According to PBE+U, triclinic Ba$_{3}$Sr$_{2}$V$_{5}$O$_{14}$ [P1, triclinic] has a ΔH$_{f}$ of -2.88 eV/atom.

According to DFT-PBE, L12 FePd$_{3}$ has a ΔH$_{f}$ of -0.10 eV/atom. In experiments on FePd3 (Pm-3m), the formation enthalpy is -63.99 kJ/mol (high-temperature direct synthesis calorimetry).

At the DFT-r2SCAN level, Ni2CuSi2 [P21/m] shows a ΔH$_{f}$ of -0.32 eV/atom.

At the DFT-HSE06 level, tetragonal AgCuHgSnS$_{4}$ [I$\bar{4}$, tetragonal] shows a ΔH$_{f}$ of -0.37 eV/atom.

According to r²SCAN+U, Mg2Mn3O8 [Pmn21] has a ΔH$_{f}$ of -2.27 eV/atom.

According to DFT-r2SCAN, tetragonal SbSeO [I4/mmm, tetragonal] has a ΔH$_{f}$ of -0.66 eV/atom.

According to DFT-r2SCAN, rhombohedral KZr$_{2}$NiIr$_{3}$PdAl$_{2}$SbAs [R3m, rhombohedral] has a ΔH$_{f}$ of -0.85 eV/atom.

According to DFT-r2SCAN, Ti3NbN [Pm-3m] has a ΔH$_{f}$ of -0.81 eV/atom.

According to DFT-r2SCAN, monoclinic In$_{3}$Al$_{2}$NP$_{4}$ [Cm, monoclinic] has a ΔH$_{f}$ of -0.46 eV/atom.

At the DFT-r2SCAN level, tetragonal HfTiMoPt [I4/mmm, tetragonal] shows a ΔH$_{f}$ of -0.64 eV/atom.

At the DFT-r2SCAN level, monoclinic Sr$_{2}$Ir$_{2}$Al [C2/c, monoclinic] shows a ΔH$_{f}$ of -0.54 eV/atom.

At the PET-OMat-S (machine-learned potential) level, Sc3RuGa2Zn3 [P-62m] shows a ΔH$_{f}$ of -0.44 eV/atom.

At the r²SCAN+rVV10 level, TmS [Fm-3m] shows a ΔH$_{f}$ of -2.27 eV/atom.

According to r²SCAN+SOC, orthorhombic LaYCu$_{2}$Al$_{6}$ [Amm2, orthorhombic] has a ΔH$_{f}$ of -0.51 eV/atom.

At the r²SCAN+rVV10 level, rhombohedral AgInGe$_{2}$O$_{6}$ [R3, rhombohedral] shows a ΔH$_{f}$ of -1.47 eV/atom.

At the DFT-r2SCAN level, tetragonal Cs$_{2}$AuCl [P4/mmm, tetragonal] shows a ΔH$_{f}$ of -1.30 eV/atom.